First-principles data

Crystal & Space group & Functional & Atomic volume [Å3/atom] & observed \\
\hline
Hf2IrGe2 & P4/mbm & r²SCAN & 17 & - \\
SrCaFeN2 (strontium calcium iron nitride) & C2/m & GGA-PBEsol & 17 & - \\
Ti2GaC & R3m & PET-OMAD-S (machine-learned potential) & 13 & - \\
ZnO & R3m & vdW-DF2 & 13 & ZnO (P63mc): volume 11.90 Å³/atom (298 K, diffraction) \\
CeAg2Si2 (cerium silver silicide) & I4/mmm & r²SCAN & 19 & volume 19.19 Å³/atom (diffraction) \\
Sn2SbTe2 & R-3m & r2SCAN+rVV10 & 32 & - \\
Sc2LiSbO6 & R3 & r²SCAN & 12 & - \\
intermetallic Mg5RhIn2 & Amm2 & r²SCAN & 19 & - \\